| formula | symmetry | system | lab value | theory | incompressibility [GPa] |
|---|---|---|---|---|---|
| Mn5Co8Ga3 | R-3m | - | - | r²SCAN | 174 |
| O₄RuV | #109 | - | - | r2SCAN+U | 264 |
| CdO₂Pd | #53 | - | - | r²SCAN | 141 |
| Co₂Si₂Y | #12 | - | - | r²SCAN | 135 |
| Bi₃TeY₄ | #139 | - | - | r2SCAN+rVV10 | 63 |
| Al₂O₃ | #194 | - | Al2O3 (phase not stated): bulk modulus = 254.4 GPa (298 K, crystalline) | MACE-MPA-0+D3(BJ) (machine-learned potential) | 225 |
| Nb5Au | Cmmm | - | - | r²SCAN | 185 |
| Cl₆ErNa₃ | #14 | - | - | r2SCAN+rVV10 | 26 |
| CuS₅ScSn₂ | #36 | - | - | r²SCAN | 52 |
| AlAuCu | #107 | - | - | LDA | 163 |
| MgO₃Si ilmenite | - | - | bulk modulus = 212 GPa (ilmenite, Brillouin scattering) | optB86b-vdW | 198 |
| SrY6Te8 | Fm-3m | - | - | r2SCAN+rVV10 | 57 |
| ZnAl2O4 spinel | Fd-3m | - | bulk modulus = 201.7 GPa | PET-MAD, Reuss's bound at 300 K, on a structure that the potential relaxed and DFT didn't | 188 |
| Sc₁₀Sn₃Te₃ | #189 | - | - | r²SCAN | 74 |
| GaIn₃N₆Sc₂ | #156 | - | - | PET-OMat-S (machine-learned potential) | 175 |
| BeNi₂ | #139 | - | - | r²SCAN | 205 |
| C₄MoW₃ | #25 | - | - | PET-OMat-S (machine-learned potential) | 368 |
| AuAlSe2 | R-3m | - | - | PBEsol | 68 |
| NP₃Sr₄ | #8 | - | - | PET-OMAD-S (machine-learned potential) | 29 |
| Bi₄MnS₇ | #12 | - | - | r²SCAN | 38 |
| Ge₄Pd₄Sr₃ | #71 | - | - | r²SCAN | 77 |
| GeRh₂SiSr₂ | #99 | - | - | PET-OMat-S (machine-learned potential) | 54 |
| K3HgO | P21/m | - | - | r²SCAN | 15 |
| Ti6IrBi2 | P-62m | - | - | r²SCAN | 108 |
| Cr₅PtRh₆ | #71 | - | - | r²SCAN | 201 |
| Ag₂Al₅Ti | #139 | at the lattice parameters of TiCo₂Al₅ | - | HSE06 | 222 |
| BaLaNi₄Si₂ | #187 | - | - | r²SCAN | 93 |
| VW2Mo | F-43m | - | - | r²SCAN | 279 |
| C₃Mg₂ | #58 | - | C3Mg2 (β, monoclinic, C2/m): bulk modulus = 103 GPa | r²SCAN | 96 |
| Hf₂Sb₃ | #129 | - | - | r2SCAN+rVV10 | 92 |
| ScGa3S6 | R3 | - | - | r²SCAN | 89 |
| CrTaV | #63 | - | - | PBEsol | 236 |